DFT results

Formula & Symmetry & Case & Functional & Remark & Result & experiment \\
\hline
Zr$_{2}$SSe$_{3}$ & - & 2D slab & HSE06@PBE & - & ionization energy 6.2 eV & - \\
Cu$_{3}$Zn$_{4}$Ga & Pmma, No. 51 & - & DFT (r2SCAN) & - & states at the Fermi level 0.22 per eV per atom & - \\
potassium calcium fluoride fluoroperovskite & Pm$\bar{3}$m, No. 221 & - & DFT (r2SCAN) & - & energy of formation -3.7 eV/atom & - \\
Cs$_{2}$Ca$_{2}$AsSb & P4mm, No. 99 & - & SevenNet-0+D3(BJ) (machine-learned potential) & - & volume 39 Å³/atom & - \\
MgIr$_{7}$ & Fm$\bar{3}$m, No. 225 & iridium-193 Mössbauer spectra & DFT (r2SCAN) & - & mean isomer shift against Ir metal 0.21 mm/s & - \\
NiAs-type beryllium selenide & - & - & DFT (r2SCAN) & has imaginary modes; without LO-TO splitting & top optical phonon 514 cm-1 & BeSe (F-43m): highest zone-centre phonon = 501 cm⁻¹ (film, Raman scattering) \\
cadmium antimonide & Pbca, No. 61 & - & r2SCAN+rVV10 & - & energy above hull 0.0 meV/atom; cohesive energy 2.14 eV/atom; density 6.74 g/cm³; formation energy with spin-orbit coupling -0.080 eV/atom & density = 6.92 g/cm³ (300 K), formation enthalpy = -14.4 kJ/mol, or -0.0746 eV/atom (298 K) \\
rocksalt zirconium nitride & - & - & DFT (r2SCAN) & - & highest phonon energy 63 meV & - \\
LaAgSnTe$_{3}$ & P2$_{1}$/m, No. 11 & - & r2SCAN and r2SCAN+rVV10 & - & static permittivity 29 & - \\
PuGe3 & Pm-3m & - & DFT (r2SCAN) & - & unscreened plasma energy of free electrons 4.12 eV; lowest plasmon 17.03 eV; plasmonic quality −ε1/ε2 at 633 nm 0.30; sunlight absorbed by an opaque piece 32 %; daylight through a 10 nm film 12 %; mean interband ε2 from 800 to 2500 nm 60 & - \\
KRhSe2 & P-3m1 & (10-10) surface, 16.5 Å film & TASK & - & surface electron affinity 1.9 eV & - \\
SrSn2Cl6·5H2O & C2/c & Sb on Sn's site & r2SCAN+rVV10 with HSE06 band edges & further charges may be stable & transition level above valence band (+1/-1) 2.59 eV; transition level below conduction band (+1/-1) 2.23 eV; transition level above valence band (-1/-2) 3.31 eV; transition level below conduction band (-1/-2) 1.51 eV; transition level above valence band (-2/-3) 3.44 eV; transition level below conduction band (-2/-3) 1.39 eV & - \\
I-42m Cu2CdSnS4(001) on I-42d MgGeP2(001) & - & - & r2SCAN+rVV10 with HSE06 band edges & - & valence offset (film less substrate) -0.01 eV; conduction offset (film less substrate) -1.03 eV & - \\
V$_{5}$Au & P2/m, No. 10 & - & rSCAN & - & density of states within about 0.4 eV of the Fermi level 0.954 states/eV per atom & - \\
ZnAuO$_{2}$ & P$\bar{1}$, No. 2 & - & hybrid DFT (HSE06) & - & theoretical band gap 1.7 eV & - \\
NbV2Fe3 & P4/mmm & - & DFT (r2SCAN) & - & interband ε2 (0.5 eV) 102; interband ε2 (0.75 eV) 57; interband ε2 (1 eV) 41; interband ε2 (1.25 eV) 31; interband ε2 (1.5 eV) 28; interband ε2 (2 eV) 19 & - \\